Simulation summary

tetragonal distrontium iridium tetroxide (I4/mmm, no. 139) by MS-B86bl -> electronic density of states near the Fermi level (within about 0.4 eV) 0.386 states/eV per atom, electron spin polarization in an energy window around EF -15.12 %, largest local magnetic moment (spin contribution) 0.428 μ_B [lab value: Sr2IrO4 (I41/acd): ordered moment 0.208 μB (for Ir, at 4 K, by neutron diffraction, on a single crystal)]
tetragonal GdYV2O8 (I-4m2, no. 119), temperature: 600 K by DFT (r2SCAN) -> lattice thermal conductivity along the a axis within a single 100 nm grain 3.0 W/mK, lattice thermal conductivity κL of an individual 100 nm crystallite along the b axis 3.0 W/mK, lattice thermal conductivity κL of an individual 100 nm crystallite along the c axis 3.8 W/mK
MgCd3Se4 (P-43m), Li on Mg's site, in the growth that favours it most by r2SCAN+rVV10 with HSE06 band edges (remark: further charges may be stable) -> defect formation energy with EF halfway between the VBM and CBM 0.40 eV
cubic Zr3MnO (Pm-3m, no. 221), uniaxial strain ε = -3% along [110] by CHGNet 0.3.0 (machine-learned potential) -> lowest ω_opt(Γ) (< 0 if imaginary) 72.07 1/cm
Ba2Zn4AlSi3 (P-4m2) by DFT (r2SCAN) -> volume-normalised absorption cross-section of a small spherical particle in water over 400–700 nm 10 μm²/μm³, volume-normalised absorption cross-section of a small spherical particle in water over 700–1350 nm 7.1 μm²/μm³
tetragonal Ba3Si4 (001) (P42/mnm, no. 136), terminated by half a plane of Ba over Ba by DFT (r2SCAN) -> directionally averaged tensile surface stress 0.4 N/m
CaLaPd2P2 (P-3m1) by DFT (r2SCAN) -> lightness (L*) 66, CIELAB red-green coordinate a* 5, b* value -1, C* (CIELAB color) 5
ZnScMo3O8 (Cc) by r2SCAN+U (remark: without LO-TO splitting) -> highest Γ-point phonon frequency 737 1/cm
orthorhombic GaTeCl (Pnnm, no. 58) by r2SCAN+rVV10 -> Ga 4s PDOS per atom integrated over occupied states 1.1, VBM-referenced center of mass of the occupied Ga 4s partial DOS -6.56 eV, Ga 4p PDOS per atom integrated over occupied states 1.8, Te 5s PDOS per atom integrated over occupied states 1.7, VBM-referenced center of mass of the occupied Te 5s partial DOS -10.37 eV, Te 5p PDOS per atom integrated over occupied states 4.1
tetragonal SrCa2RhIn (P4/mmm, no. 123) by DFT (r2SCAN) -> average volume of strontium atoms by Bader partitioning 29.2 Å3, average volume of calcium atoms by Bader partitioning 18.1 Å3, average volume of rhodium atoms by Bader partitioning 40.1 Å3, average volume of indium atoms by Bader partitioning 46.5 Å3
hexagonal GdCuO2 (P63/mmc, no. 194) by DFT (r2SCAN) -> Weiss temperature θW -25 K
cubic yttria, interstitial oxygen adjacent to interstitial oxygen (O_i–O_i) by DFT (r2SCAN) -> trap level Et − Ev (+2/+1) -0.33 eV, trap level Et − Ev (+1/0) 0.29 eV, trap level Et − Ev (0/-2) 1.09 eV
triclinic Y5Co2O12 (P1, no. 1) by r2SCAN+U -> mean Bader charge on yttrium atoms 2.24 e, mean Bader charge on cobalt atoms 1.73 e, mean Bader charge on oxygen atoms -1.22 e
D019 V3Sn, -1.5% (0001) biaxial strain, out-of-plane dimension fixed by DFT (r2SCAN) -> nearest-neighbor distance averaged over all atoms 2.578 Å, minimum first-shell coordination distance d_min of Sn 2.771 Å, longest center-to-vertex distance in the Sn coordination polyhedron 2.849 Å
YPt5Sb (P4/mmm) by DFT (r2SCAN) -> 450 nm reflectance 61 %, 550 nm reflectance 67 %, 633 nm reflectance 62 %, 650 nm reflectance 62 %
Ca2Pd3As2 (C2/m) by DFT (r2SCAN) -> incompressibility 82 GPa
Y2RuZn (P4/mmm) by DFT (r2SCAN) -> ρλ product along [001] 11.67 10⁻¹⁶ Ω m²
cubic SrP (Fm-3m, no. 225) by PET-OMAD-S (machine-learned potential) -> cell volume per atom 28.9 Å³/atom [lab value: SrP (P-62m): volume 28.14 Å³/atom (diffraction)]
trigonal LaSc7Au8Ge8 (20-21) (P3m1, no. 156) by DFT (r2SCAN) -> surface energy σ 1.25 J m-2
tetragonal Fe2CoPd9 (P4/mmm, no. 123), applied [001]–[100] shear of +6.75% by optPBE-vdW -> magnetic moment per atom 0.95 μ_B/atom
TiTa5Nb4 (P4/mmm) by DFT (r2SCAN) -> elastic stiffness C11 250 GPa, elastic stiffness C12 143 GPa, elastic stiffness C13 140 GPa, elastic stiffness C33 249 GPa, elastic stiffness C44 42.7 GPa, elastic stiffness C66 47.5 GPa
monoclinic Ag2HgGeTe2Se2 (C2, no. 5) by HSE06 with spin–orbit coupling -> intrinsic Seebeck coefficient at 300 K -460 μV K⁻¹, intrinsic Seebeck coefficient at 600 K -265 μV K⁻¹, intrinsic Seebeck coefficient at 900 K -191 μV K⁻¹
monoclinic Cs3Co2F9 (C2/c, no. 15) by r2SCAN+U -> principal component of the electric field gradient at the cobalt site 20.5 ×10²¹ V/m², η of the EFG at Co 0.20, magnitude of CQ(Co) 208 MHz, Co NQR frequency ν_NQR (highest line) 44.4 MHz
tetragonal Mo5GeB2 (I4/mcm, no. 140) by DFT (r2SCAN) -> magnitude of CQ(B) 0.606 MHz, B NQR frequency ν_NQR (highest line) 0.304 MHz